## As2Se2Cl (P-1, no. 2)
HSE results
calculated direct gap Eg^dir: 2.26 eV
calculated band gap including spin-orbit coupling: 2.17 eV

## ZnBeCr4S8 (F-43m, no. 216)
HSE results
calculated direct gap Eg^dir: 2.41 eV

## Ba2(CN2)F2 (P-3m1, no. 164)
HSE results
calculated direct gap Eg^dir: 4.81 eV
calculated band gap including spin-orbit coupling: 4.70 eV

## Cu3Ti3O8 (C2/m, no. 12)
r2SCAN+U results
calculated direct gap Eg^dir: 1.22 eV

## Sr2Nb2O7 (Fd-3m, no. 227)
HSE results
calculated direct gap Eg^dir: 2.24 eV
measured: Sr2Nb2O7 (layered perovskite, Cmc21): band gap = 4.0 eV

## RbFe2Cl6 (C2, no. 5)
r2SCAN+U+rVV10 results
calculated direct gap Eg^dir: 1.33 eV

## LiAcVN3 (Cmcm, no. 63)
HSE results
calculated direct gap Eg^dir: 1.75 eV
calculated band gap including spin-orbit coupling: 1.43 eV
calculated minimum vertical band gap in the presence of SOC: 1.75 eV

## BaSrZnP2 (Cmc21, no. 36)
HSE results
calculated direct gap Eg^dir: 1.49 eV
calculated band gap including spin-orbit coupling: 1.28 eV

## TlMo(AsO4)2 (P-1, no. 2)
HSE results
calculated direct gap Eg^dir: 1.71 eV

## C8H18BrLiN2O4 (Fdd2, no. 43)
r2SCAN+rVV10 results
calculated direct gap Eg^dir: 4.93 eV

## rhombohedral perovskite LaCuO3
HSE results
calculated direct gap Eg^dir: 2.35 eV

## (OF2)(PF5)(F2) (P1, no. 1)
r2SCAN+rVV10 results
calculated direct gap Eg^dir: 2.86 eV

## Ta2O5 (P63/mmc, no. 194)
HSE results
calculated direct gap Eg^dir: 4.53 eV
calculated band gap including spin-orbit coupling: 4.35 eV
crystal density: 7.33 g/cm^3
signed distance to the hull of all other phases (positive above): 30 meV/atom
measured: Ta2O5 (Amm2): band gap = 4.0 eV (powder, diffuse reflectance); Ta2O5 (phase not stated): band gap = 4.2 eV (300 K); Ta2O5 (rhombic): density = 8.2 g/cm³

## SmScO3 (Pnma, no. 62), on the r2SCAN structure
CAM-B3LYP results
remark: 4f levels left out
calculated direct gap Eg^dir: 9.46 eV
measured: SmScO3 (Pnma): band gap = 5.55 eV (film, ellipsometry)

## AgCuAsS4 (I-4, no. 82)
HSE results
calculated direct gap Eg^dir: 0.77 eV

## PbInNpBr6 (P-31c, no. 163)
HSE results
calculated direct gap Eg^dir: 3.47 eV

## XeF2 (I4/mmm, no. 139)
HSE results
calculated direct gap Eg^dir: 4.32 eV
calculated band gap including spin-orbit coupling: 3.95 eV
calculated minimum vertical band gap in the presence of SOC: 4.00 eV

## C7H6N4NiS2 (P21/c, no. 14)
HSE results
calculated direct gap Eg^dir: 3.31 eV

## Si19C4 (P-43n, no. 218)
HSE results
calculated direct gap Eg^dir: 1.55 eV

## Ge2SiO6 (Ibam)
HSE results
calculated direct gap Eg^dir: 5.95 eV
calculated band gap including spin-orbit coupling: 5.90 eV

## SrCuScS3 (Cmcm)
HSE results
calculated direct gap Eg^dir: 2.12 eV
calculated band gap including spin-orbit coupling: 1.88 eV
measured: band gap = 2.24 eV (powder, diffuse reflectance)

## monoclinic In2Ge2O7
HSE results
calculated direct gap Eg^dir: 3.86 eV
calculated band gap including spin-orbit coupling: 3.86 eV
measured: band gap = 4.43 eV

## Mg5Be11Ga2Te18 (P1, no. 1)
HSEsol results
calculated direct gap Eg^dir: 0.89 eV
crystal density: 4.80 g/cm^3

## K2NaZnB5O10 (C2/c, no. 15)
HSE results
calculated direct gap Eg^dir: 6.06 eV
calculated band gap including spin-orbit coupling: 6.01 eV